Calculated properties

DFT (PBEsol) predicts that NaLaZrO4 [#129] has a lowest optical phonon at the zone centre (negative if imaginary) of -73.26 cm⁻¹.
MACE-MPA-0 (machine-learned potential) gives SrMgSn2O6 [R3] a lowest optical phonon at the zone centre (negative if imaginary) of 126.4 cm⁻¹.
DFT (PBEsol) gives In7P6Sb [R3m] (+4.5% shear strain between [1-100] and [11-20]) a lowest optical phonon at the zone centre (negative if imaginary) of 23.84 cm⁻¹.
DFT (PBEsol) predicts that germanium dioxide [#119] has a lowest optical phonon at the zone centre (negative if imaginary) of 15.50 cm⁻¹, a mean electronic relative permittivity of 2.685, a long-wavelength refractive index (mean over directions) of 1.639 and a birefringence (extraordinary less ordinary index) of -0.005. Measurements on GeO2 (P42/mnm) find an electronic permittivity of 4.4 (along c). Measurements on GeO2 (hexagonal, P3121) find a size of the birefringence of 0.04. Measurements on GeO2 (quartz, P3121) find a refractive index of 1.735.
DFT (r2SCAN) gives In2GaAlP4 [#121] a lowest optical phonon at the zone centre (negative if imaginary) of 89.09 cm⁻¹, a mean lattice thermal conductivity at 300 K of 39.20 W/(m K), a lattice thermal conductivity across the c axis at 300 K of 41.09 W/(m K), a lattice thermal conductivity along the c axis at 300 K of 35.42 W/(m K) and a mean lattice thermal conductivity at 300 K with a single isotope of each element of 39.67 W/(m K).
DFT (r2SCAN) predicts that LiGaSn2O6 [R3] has a lowest optical phonon at the zone centre (negative if imaginary) of 159.1 cm⁻¹, a mean electronic relative permittivity of 3.946, a long-wavelength refractive index (mean over directions) of 1.987 and a birefringence (extraordinary less ordinary index) of -0.016.
PET-OMAD-S (machine-learned potential) gives CdZn6Se7 [#160] a lowest optical phonon at the zone centre (negative if imaginary) of 25.81 cm⁻¹, a mean lattice thermal conductivity at 300 K of 7.426 W/(m K), a lattice thermal conductivity across the c axis at 300 K of 7.849 W/(m K), a lattice thermal conductivity along the c axis at 300 K of 6.579 W/(m K) and a mean lattice thermal conductivity at 300 K with a single isotope of each element of 7.662 W/(m K).
DFT (r2SCAN) predicts that L12 TaCo3 [Pm-3m] (+1.5% biaxial strain in the (001) plane) has a lowest optical phonon at the zone centre (negative if imaginary) of 168.0 cm⁻¹.
optB88-vdW predicts that HfPtS2Se2 [#164] has a lowest optical phonon at the zone centre (negative if imaginary) of 33.14 cm⁻¹.
PET-OMat-S (machine-learned potential) gives LiCu2N2 [#139] a lowest optical phonon at the zone centre (negative if imaginary) of -100.8 cm⁻¹.
DFT (PBEsol) gives Cr3Ge [Pm-3n] (-2% biaxial strain in the (001) plane) a lowest optical phonon at the zone centre (negative if imaginary) of 158.4 cm⁻¹.
DFT (PBEsol) predicts that Ti5Cu [#65] has a lowest optical phonon at the zone centre (negative if imaginary) of 119.6 cm⁻¹.
DFT (r2SCAN) predicts that Li2SnF6 [P321] has a lowest optical phonon at the zone centre (negative if imaginary) of 63.60 cm⁻¹, a mean electronic relative permittivity of 2.103, a long-wavelength refractive index (mean over directions) of 1.450 and a birefringence (extraordinary less ordinary index) of -0.020.
vdW-DF3-opt1 predicts that ZrSn2O6 [#162] has a lowest optical phonon at the zone centre (negative if imaginary) of 96.37 cm⁻¹.
DFT (r2SCAN) predicts that AgHgInSe3 [Cm] has a lowest optical phonon at the zone centre (negative if imaginary) of 17.61 cm⁻¹.
hybrid DFT (HSE06) predicts that La2AsTe [R-3m] has a lowest optical phonon at the zone centre (negative if imaginary) of 99.03 cm⁻¹.
DFT (PBEsol) gives Zr3Ru2NbN6 [#156] a lowest optical phonon at the zone centre (negative if imaginary) of 87.81 cm⁻¹.
DFT (PBEsol) gives Hf6CNO [#149] (-4.5% uniaxial strain along [1-100]) a lowest optical phonon at the zone centre (negative if imaginary) of 85.95 cm⁻¹.
DFT (r2SCAN) predicts that Ta3Pt4 [I4/mmm] has a lowest optical phonon at the zone centre (negative if imaginary) of 70.42 cm⁻¹.
DFT (PBEsol) predicts that La2PtTe [#166] has a lowest optical phonon at the zone centre (negative if imaginary) of 74.38 cm⁻¹.
MACE-MPA-0 (machine-learned potential) gives TaRh [#123] (on the lattice of VRh) a lowest optical phonon at the zone centre (negative if imaginary) of 147.0 cm⁻¹.
DFT (r2SCAN) gives Cs3Ag2Cl2Br3 [#139] (+2% uniaxial strain along [110], other dimensions held) a lowest optical phonon at the zone centre (negative if imaginary) of 16.11 cm⁻¹, a mean electronic relative permittivity of 2.853 and a long-wavelength refractive index (mean over directions) of 1.689.
PET-OMat-S (machine-learned potential) gives LaPtSi [#109] (-1.5% biaxial strain in the (001) plane) a lowest optical phonon at the zone centre (negative if imaginary) of 67.43 cm⁻¹.
HSE06+D3(BJ) predicts that 3R-niobium diselenide has a lowest optical phonon at the zone centre (negative if imaginary) of 146.3 cm⁻¹.
DFT (PBEsol) gives manganese disilicide [#181] a lowest optical phonon at the zone centre (negative if imaginary) of 105.1 cm⁻¹.
PET-MAD-S 1.6 (machine-learned potential) gives strontium chromate [#141] a lowest optical phonon at the zone centre (negative if imaginary) of 53.18 cm⁻¹.
SevenNet-0 (machine-learned potential) predicts that TiOsCoGa [#216] (on the lattice of TiFeCoGa) has a lowest optical phonon at the zone centre (negative if imaginary) of 129.4 cm⁻¹.
PET-OMat-S (machine-learned potential) gives Y4Au3Li [#123] (+2.4% biaxial strain in the (001) plane, other dimensions held) a lowest optical phonon at the zone centre (negative if imaginary) of 26.87 cm⁻¹.
PET-OMAD-S (machine-learned potential) gives TaNbCu3Al3 [#99] a lowest optical phonon at the zone centre (negative if imaginary) of 104.8 cm⁻¹.
DFT (r2SCAN) predicts that Ag2Cu2TiS4 [#121] has a lowest optical phonon at the zone centre (negative if imaginary) of 47.01 cm⁻¹, a mean lattice thermal conductivity at 300 K of 0.744 W/(m K), a lattice thermal conductivity across the c axis at 300 K of 0.899 W/(m K), a lattice thermal conductivity along the c axis at 300 K of 0.435 W/(m K) and a mean lattice thermal conductivity at 300 K with a single isotope of each element of 0.746 W/(m K).
MACE-MPA-0 (machine-learned potential) gives WPtCu [#129] (+1% biaxial strain in the (110) plane) a lowest optical phonon at the zone centre (negative if imaginary) of 40.10 cm⁻¹.
PET-OMat-S (machine-learned potential) predicts that LaCuTe [#129] (on the lattice of LaAuTe) has a lowest optical phonon at the zone centre (negative if imaginary) of -46.62 cm⁻¹.